First-principles data

InAl2Co3Ir3Hf3 (Imm2) | PBEsol+DMFT | Sommerfeld coefficient: 64.81 mJ/(mol K²)
CuAgNi6 (P-1) | PBEsol+DMFT | Sommerfeld coefficient: 140.72 mJ/(mol K²)
ZnTa3 (P4/mmm) | DFT (r2SCAN) | energy above the convex hull: 75 meV/atom | cohesive energy (E_coh): 6.34 eV/atom | electronic density of states at the Fermi level N(EF): 0.78 per eV per atom | band-structure Sommerfeld coefficient γ_band: 7.32 mJ/(mol K²) | density: 14.88 g/cm³ | formation enthalpy with spin-orbit coupling: -0.004 eV/atom
Ti6IrSe2 (P-62m) | DFT (r2SCAN) | energy above the convex hull: 62 meV/atom | cohesive energy (E_coh): 5.29 eV/atom | electronic density of states at the Fermi level N(EF): 0.54 per eV per atom | band-structure Sommerfeld coefficient γ_band: 11.52 mJ/(mol K²) | density: 7.28 g/cm³ | formation enthalpy with spin-orbit coupling: -0.817 eV/atom
Rb2GeI2Cl2 (Cmcm) | a learned potential, harmonic, on a structure that the potential relaxed and DFT didn't | ω_upper/ω_lower of the lowest phonon gap (MLIP, 1 if none): 1 | EZP (ML potential): 16.9 meV/atom | MLIP vibrational entropy S_vib at 298 K: 355.6 J/(mol K)
Zn2Rh3MgY3 (Amm2) | DFT (r2SCAN) | energy above the convex hull: 10 meV/atom | cohesive energy (E_coh): 4.42 eV/atom | electronic density of states at the Fermi level N(EF): 0.47 per eV per atom | band-structure Sommerfeld coefficient γ_band: 10.08 mJ/(mol K²) | density: 6.98 g/cm³
δ′-NbN | DFT (r2SCAN) | electron-phonon coupling parameter λep: 0.18 | relative contribution of the three lowest phonon branches to λ: 35 % | superconducting Tc: 0.00 K | superconducting Tc from anisotropic theory: 0.00 K | γ (with electron-phonon mass enhancement): 0.96 mJ/(K² mol of formula units) | N(EF) for both spins: 0.17 per eV per atom; vs lab value: NbN (B1, Fm-3m): superconducting temperature 15.7 K; NbN (Fm-3m): electron–phonon coupling constant 0.906 (by McMillan's formula); NbN (phase not stated): Sommerfeld coefficient 2.6 mJ/(mol K²) (low-temperature specific heat)
IrNaP (P4/nmm) | r²SCAN, harmonic | first phonon band gap edge ratio from r2SCAN (upper/lower, 1 when there is no gap): 1.31 | DFT-r2SCAN zero point energy: 35.7 meV/atom | DFT (r2SCAN) vibrational entropy at T = 298 K: 94.5 J/(mol K)
ordered Ge0.2Si0.8C (I-4) | PET-OMAD-S (machine-learned potential) | lowest q = 0 optical phonon frequency ν_opt (minus sign if imaginary): 272.5 cm⁻¹ | average linear CTE at 300 K: 2.659 ppm/°C | thermodynamic Grüneisen parameter γth at 300 K: 0.735 | heat capacity Cp at 300 K: 28.66 J/(mol K) | third-law entropy at 298.15 K: 19.556 J/(mol K)
Cr5CuSe8 (F-43m) | DFT (r2SCAN) | heat capacity Cv at 50 K: 94 J/(mol K) | heat capacity Cv at 100 K: 217 J/(mol K) | heat capacity Cv at 200 K: 305 J/(mol K) | heat capacity Cv at 298 K: 328 J/(mol K) | heat capacity Cv at 600 K: 344 J/(mol K) | heat capacity Cv at 1000 K: 347 J/(mol K)
RbMoO5PCl (P4/nmm) | r²SCAN+U | heat capacity Cv at 50 K: 47.7 J/(mol K) | heat capacity Cv at 100 K: 91.8 J/(mol K) | heat capacity Cv at 200 K: 137.7 J/(mol K) | heat capacity Cv at 298 K: 163.8 J/(mol K) | heat capacity Cv at 600 K: 200.7 J/(mol K) | heat capacity Cv at 1000 K: 214.2 J/(mol K)
In6Zr5Mg (C2/m) | DFT (r2SCAN) | energy above the convex hull: 25 meV/atom | cohesive energy (E_coh): 4.10 eV/atom | electronic density of states at the Fermi level N(EF): 0.50 per eV per atom | band-structure Sommerfeld coefficient γ_band: 14.0 mJ/(mol K²) | density: 7.41 g/cm³
Mg2IrGa3 (P63/mmc) | DFT (r2SCAN) | energy above the convex hull: 13 meV/atom | cohesive energy (E_coh): 3.59 eV/atom | electronic density of states at the Fermi level N(EF): 0.34 per eV per atom | band-structure Sommerfeld coefficient γ_band: 4.74 mJ/(mol K²) | density: 7.62 g/cm³ | formation enthalpy with spin-orbit coupling: -0.408 eV/atom
scheelite VScO4 | DFT (PBEsol) | average linear CTE at 300 K: 6.712 ppm/°C | thermodynamic Grüneisen parameter γth at 300 K: 1.158 | heat capacity Cp at 300 K: 111.00 J/(mol K) | third-law entropy at 298.15 K: 102.96 J/(mol K); vs lab value: VScO4 (zircon, I41/amd): linear thermal expansion coefficient 3.9 10⁻⁶/K (along a, 293 to 1473 K, high-temperature XRD)
Cu2Pd5Mg (I4/mmm) | PBEsol+DMFT | Sommerfeld coefficient: 8.648 mJ/(mol K²)
Au2NiPd3 (P4/mmm) | PBEsol+DMFT | Sommerfeld coefficient: 26.904 mJ/(mol K²)